DFT results

epsilon-dititanium nitride, +3.6% biaxial strain in the (001) plane by MACE-MPA-0 (machine-learned potential) → volume 13.0 Å³/atom [experiment: unstrained Ti2N (P42/mnm): volume = 12.37 Å³/atom (diffraction)]
CaZn2As2 (space group P-3m1), at 2 GPa by r2SCAN meta-GGA → volume 20.2 Å³/atom [experiment: CaZn2As2 (P-3m1) at ambient pressure: volume = 21.03 Å³/atom (diffraction)]